Computed values

CdZnSb4 (P41), temperature: 300 | r2SCAN | phonon thermal conductivity along the c axis at room temperature from r2SCAN Boltzmann transport calculations 3.51 W m⁻¹ K⁻¹
cubic Zn3BeSe4 (No. 215), at T = 600 K | r2SCAN | third-order anharmonic force in classically sampled thermal configurations as a percent of the harmonic force 27 | four-phonon scattering as a percentage of all scattering of heat-carrying phonons 24 | percentage contribution of tunneling to thermal conductivity 3
CsCl-type barium selenide | r²SCAN+rVV10 and r²SCAN | electron Fröhlich coupling constant 2.00 | stabilisation energy of the electron polaron 43 meV | conduction-band polaron mass 0.62 m₀ | hole Fröhlich coupling constant 2.14 | polaronic binding energy of a hole 47 meV | hole-polaron mass m_pol 0.68 m₀
rhombohedral TaW6Al (No. 166) | r2SCAN | C33 463.9 GPa | C44 96.55 GPa | Poisson's ratio (Voigt–Reuss–Hill average) 0.320 | longitudinal wave velocity of the polycrystalline aggregate 4.981 km s⁻¹ | transverse elastic wave velocity in the polycrystal 2.564 km s⁻¹ | Debye temperature from elastic constants 339.4 K
marcasite iron disulfide (No. 58), vacant S site | r²SCAN with HSE06 band edges | 0–0 transition energy for hole capture starting from charge state -1 1.23 eV | Franck–Condon relaxation energy on hole trapping by the -1 charge state 0.07 eV | PL band maximum ħω_max for radiative capture of a VBM hole in charge state -1 1.17 eV | emission FWHM at room temperature for hole capture in charge state -1 0.14 eV
cubic TiTaW2 (No. 216) | HSE06 | N(E) within ~0.4 eV of EF 0.876 states/eV per atom
HfFeB4 (Cmmm) | r2SCAN | Hf 5d orbital occupancy per atom 2.9 | centre of gravity of the occupied Hf 5d states with respect to the Fermi energy -4.71 eV | Fe 3d orbital occupancy per atom 6.8 | centre of gravity of the occupied Fe 3d states with respect to the Fermi energy -2.56 eV | B 2p orbital occupancy per atom 2.6 | centre of gravity of the occupied B 2p states with respect to the Fermi energy -5.72 eV
tetragonal CdBeSe2 (No. 122) | a hybrid's calculation of manganese's light (HSE06 ΔSCF on r²SCAN+U's structure, scaled to measurement) | Mn²⁺ photoluminescence (PL) energy 2.076 eV
cubic Sc12Pt6Bi (No. 204) | r2SCAN | average volume of scandium atoms by Bader partitioning 14.7 Å^3 | average volume of platinum atoms by Bader partitioning 31.2 Å^3 | average volume of bismuth atoms by Bader partitioning 43.5 Å^3
triclinic La3TaO7 (No. 2), at T = 300 K | r2SCAN | κL along a 3.6 W m⁻¹ K⁻¹ | κ_lat (b axis) 3.0 W m⁻¹ K⁻¹ | κL,c 4.5 W m⁻¹ K⁻¹
Ga5P2As2Sb (C2), (100) surface, 13.4 Å film | LDA | surface electron affinity χ 4.07 eV
Sr2SbAs2 (P4/mbm) | r²SCAN+rVV10 | L* 75 | CIE a* -4 | CIE b* 1 | metric chroma C*ab 4
hexagonal Rb2ThF6 (No. 189) | HSE06 | ε∞ 2.22 | index of refraction 1.49 | birefringence 0.026 | optical reflectivity at photon energies below Eg 0.039 | electronic polarisability 10.8 Å³ per formula unit
Pm-3n Mo3Ge(110) on P-4m2 InGaSb2(112) [zincblende (110)] | r²SCAN+rVV10 (remark: this method failed a lab check: work of separation) | ideal work of separation (W_sep) 3.05 J/m2
InAs(110) contacted by PtGe2 | r²SCAN with HSE06 band edges (remark: this method failed a lab check: a barrier's change between two contacts on one III–V crystal; this method failed a lab check: a barrier's change between two nitrides or other such compounds on Si or Ge) | Schottky barrier to the conduction band -0.244 eV | Schottky barrier to the valence band 0.493 eV
bixbyite indium oxide (No. 206), F-H pair (F(i)–H(i)) | HSE06 | defect magnetic moment μ in the q = +1 state 1 μ_B | defect magnetic moment μ in the q = 0 state 0 μ_B
tetragonal LaNi2BiSb (No. 129) | r2SCAN | nearest-neighbour bond length d(Ni–Sb) 2.49 Å | nearest-neighbour bond length d(Ni–Bi) 2.65 Å | nearest-neighbour bond length d(La–Ni) 3.24 Å
triclinic C9H9ClN2O2 (No. 2) | HSE06 | calculated minimum direct band gap 3.47 eV | calculated band gap in the presence of spin-orbit coupling 3.38 eV
trigonal Ba3Zr2TiO9 (No. 164) | r2SCAN | ΔEf -3.53 eV/atom
NbSnPt2S8 (C2/m), neutral Sn-on-Pt antisite, 24-atom cell | LDA (remark: doubtful: the cells may differ in a second way, such as a distortion that only some of them made, so their differences needn't come from the stated change) | N(E) within ~0.4 eV of EF 0.205 states/eV per atom
Ti6NbZn (P4/mmm) | r2SCAN | distance between nearest titanium atoms 2.81 Å | nearest-neighbour bond length d(Ti–Zn) 2.81 Å | nearest-neighbour bond length d(Ti–Nb) 2.82 Å
monoclinic Ca2ScOsO6 (No. 14) | r2SCAN | shear modulus 90.2 GPa | Young's modulus E 230 GPa | lateral contraction ratio ν 0.28 | calculated density 5.73 g/cm^3 | K 172 GPa | elastic anisotropy (universal index) 0.18
amorphous Al51Hf26Y23 oxide | r²SCAN+rVV10 (remark: a learned potential made the glass; this method failed its lab check; its conductivities tend to be low) | Allen–Feldman thermal conductivity κAF at room temperature 0.887 W m⁻¹ K⁻¹ | thermal diffusivity D at room temperature 0.368 mm²/s
orthorhombic UMnAl2 (No. 63) | r2SCAN | R(450 nm) 48 % | R(550 nm) 52 % | R(633 nm) 52 % | R(650 nm) 52 %
triclinic Pt2Au13 (No. 2) | r2SCAN | average volume per atom 17.2 Å^3/atom
Ti2NbSn (Fm-3m), Al substituting for Sn, 1 in 8 | PET-OMAD-S (machine-learned potential) | substitution energy 0.21 eV
hexagonal Ba7Rh3 (No. 186) | r2SCAN | ΔE_hull 50 meV/atom | cohesive energy (E_coh) 3.23 eV/atom | calculated density 5.56 g/cm^3
tetragonal LiMgBN2 (No. 119) | r2SCAN | r2SCAN Boltzmann-transport lattice thermal conductivity κl along the best-conducting direction at room temperature 36.85 W m⁻¹ K⁻¹
cubic tantalum carbide | r2SCAN | calculated density 14.43 g/cm^3 | energy relative to competing phases -30 meV/atom | cohesive energy (E_coh) 8.44 eV/atom | Fermi-level density of states 0.30 per eV per atom [measured: density 14.5 g/cm³ (NaCl type, X-ray density), cohesive energy 1635 kJ/mol (B1)]
monoclinic SnGe3Se4 (No. 6) | HSE06 | ε∞ 13.0 | index of refraction 3.61 | birefringence 0.214 | optical reflectivity at photon energies below Eg 0.321 | electronic polarisability 37.5 Å³ per formula unit
tetragonal PdZn3(1 0 0) surface (No. 139), 9.4 Å thick | PET-MAD-S 1.6 (machine-learned potential) | specific surface energy 1.27 J/m2
rhombohedral Sr2Pd6SnP (No. 166) | r2SCAN (remark: metallic, and in good metals electrons carry most of the heat) | ratio of bulk to shear moduli (K/G) 4.20 | longitudinal sound velocity 4.00 km s⁻¹ | transverse acoustic velocity 1.70 km s⁻¹ | average sound speed v_avg 1.92 km s⁻¹ | θ_Debye 206 K | κ_min 0.53 W m⁻¹ K⁻¹